{"formula": "V₃RuP₄", "sg": "#64", "xc": "PBEsol, quasi-harmonic to first order, at constant pressure", "isobaric heat capacity Cp at 300 K (PBEsol) [J/(mol K)]": 175.2}
{"formula": "Sc4Pt7Ga6", "sg": "Im-3m", "xc": "PBEsol, quasi-harmonic to first order, at constant pressure, with the electrons' part, if any", "isobaric heat capacity Cp at 300 K (PBEsol) [J/(mol K)]": 413}
{"formula": "thiospinel CuZr₂S₄", "xc": "PBEsol, quasi-harmonic to first order, at constant pressure, with the electrons' part, if any", "isobaric heat capacity Cp at 300 K (PBEsol) [J/(mol K)]": 161.0}
{"formula": "RhHgPb", "sg": "#127", "xc": "PBEsol, quasi-harmonic to first order, at constant pressure", "isobaric heat capacity Cp at 300 K (PBEsol) [J/(mol K)]": 75.9}
{"formula": "rock salt TbSe", "xc": "PBEsol, quasi-harmonic to first order, at constant pressure, with the electrons' part, if any", "isobaric heat capacity Cp at 300 K (PBEsol) [J/(mol K)]": 49.8}
{"formula": "LaOs₄Sb₁₂", "sg": "#204", "xc": "PBEsol, quasi-harmonic to first order, at constant pressure, with the electrons' part, if any", "isobaric heat capacity Cp at 300 K (PBEsol) [J/(mol K)]": 418}
{"formula": "CdTl3Bi", "sg": "I4mm", "xc": "PBEsol, quasi-harmonic to first order, at constant pressure, with the electrons' part, if any", "isobaric heat capacity Cp at 300 K (PBEsol) [J/(mol K)]": 132.5}
{"formula": "BaTaNbO6", "sg": "P-6", "xc": "PBEsol, quasi-harmonic to first order, at constant pressure, with the electrons' part, if any", "isobaric heat capacity Cp at 300 K (PBEsol) [J/(mol K)]": 173.7}
{"formula": "NaZr₂TiN₄", "sg": "#65", "xc": "PBEsol, quasi-harmonic to first order, at constant pressure, with the electrons' part, if any", "isobaric heat capacity Cp at 300 K (PBEsol) [J/(mol K)]": 158.4}
{"formula": "Y₂CuAg₂", "sg": "#139", "xc": "PBEsol, quasi-harmonic to first order, at constant pressure, with the electrons' part, if any", "isobaric heat capacity Cp at 300 K (PBEsol) [J/(mol K)]": 127.0}
{"formula": "DySb", "sg": "#225", "xc": "PBEsol, quasi-harmonic to first order, at constant pressure, with the electrons' part, if any", "isobaric heat capacity Cp at 300 K (PBEsol) [J/(mol K)]": 49.4}
{"formula": "rock salt ScAs", "xc": "PBEsol, quasi-harmonic to first order, at constant pressure", "isobaric heat capacity Cp at 300 K (PBEsol) [J/(mol K)]": 47.2}
{"formula": "rock-salt LaP", "sg": "Fm-3m", "xc": "PBEsol, quasi-harmonic to first order, at constant pressure, with the electrons' part, if any", "isobaric heat capacity Cp at 300 K (PBEsol) [J/(mol K)]": 47.8, "measured": "heat capacity = 44.36 J/(mol K) (single crystal, 300 K, relaxation calorimetry)"}
{"formula": "HfZrN₃", "sg": "#12", "xc": "PBEsol, quasi-harmonic to first order, at constant pressure", "isobaric heat capacity Cp at 300 K (PBEsol) [J/(mol K)]": 95.0}
{"formula": "Cu2ZnGa", "sg": "Pmmn", "xc": "PBEsol, quasi-harmonic to first order, at constant pressure, with the electrons' part, if any", "isobaric heat capacity Cp at 300 K (PBEsol) [J/(mol K)]": 100.0}
{"formula": "ScZr₂C₃", "sg": "#164", "xc": "PBEsol, quasi-harmonic to first order, at constant pressure, with the electrons' part, if any", "isobaric heat capacity Cp at 300 K (PBEsol) [J/(mol K)]": 117.0}